Computed values

Rb2PbCoO4 [No. 82]
functional: r2SCAN+U
magnetization M: 0.38 Bohr magnetons per atom

YZrMn4Ge4 [P4/mmm]
functional: r²SCAN
second-order elastic constant C11: 145 GPa
second-order elastic constant C12: 66.2 GPa
second-order elastic constant C13: 59.8 GPa
second-order elastic constant C33: 172 GPa
second-order elastic constant C44: 46.9 GPa
second-order elastic constant C66: 61.0 GPa

YFeSbO6 [No. 5]
functional: r²SCAN
remark: without scattering by spins
r2SCAN phonon thermal conductivity in the a direction at 300 K from Boltzmann transport theory: 8.66 W/m-K
κ_lat,b (300 K, BTE, r2SCAN): 8.19 W/m-K
lattice contribution to the c-axis thermal conductivity at 300 K from Boltzmann transport theory at the r2SCAN level: 6.82 W/m-K
isotropic average of the lattice thermal conductivity tensor at 300 K without isotopic disorder (phonon Boltzmann equation, r2SCAN meta-GGA): 7.92 W/m-K
maximum directional lattice thermal conductivity at 300 K from the Boltzmann transport equation with r2SCAN: 8.78 W/m-K

BaAgScTe3 [No. 63]
functional: r2SCAN+rVV10
second-order elastic constant C11: 82.6 GPa
second-order elastic constant C12: 32.5 GPa
second-order elastic constant C13: 22.7 GPa
second-order elastic constant C22: 61.9 GPa
second-order elastic constant C23: 25.5 GPa
second-order elastic constant C33: 84.7 GPa

Li4CrVTe2O12 [No. 1]
functional: r²SCAN
average Li Bader charge: 0.90 e
average Cr Bader charge: 1.94 e
average V Bader charge: 2.38 e
average Te Bader charge: 3.43 e
average O Bader charge: -1.23 e

Hf2IrCu [No. 123]
functional: r²SCAN
resistivity–mean free path product along the worst axis: 13.6 ×10⁻¹⁶ Ω m²

La0.5Y0.5ScO3/LaScO3 on KTaO3(001)
functional: a dielectric-dependent hybrid + spin-orbit coupling
remark: this method failed a lab check: barrier for electrons
conduction band offset (second layer relative to the first layer): -0.091 eV

CaCd2Zn [Cmcm]
functional: r²SCAN
modulus of rigidity: 19 GPa
E-modulus: 51 GPa

La3Mg [I4/mmm]
functional: r²SCAN
average volume of lanthanum atoms by Bader partitioning: 35.1 Å3
average volume of magnesium atoms by Bader partitioning: 28.6 Å3

monoclinic ZnSiO3 pyroxene, Zn-on-Si antisite defect (Zn_Si)
functional: HSE
remark: further charges may be stable
trap level Et − Ev (0/-): 1.81 eV
trap depth Ec − Et (0/-): 3.73 eV
trap level Et − Ev (-/2-): 2.22 eV
trap depth Ec − Et (-/2-): 3.32 eV

C15H26Br2N2Zn [No. 1]
functional: r2SCAN+rVV10
cell volume per atom: 8.8 A^3/atom
measured: volume 9.39 Å³/atom (296 K, diffraction)

ordered SrZr0.25Ti0.75O3 [No. 47], free carriers (electrons)
functional: HSE06 + spin-orbit coupling
Seebeck coefficient S at T = 300 K and doping concentration 1e+18 cm⁻³: -594 μV K⁻¹
Seebeck coefficient S at T = 300 K and doping concentration 1e+19 cm⁻³: -397 μV K⁻¹
Seebeck coefficient S at T = 300 K and doping concentration 1e+20 cm⁻³: -209 μV K⁻¹
Seebeck coefficient S at T = 300 K and doping concentration 1e+21 cm⁻³: -71 μV K⁻¹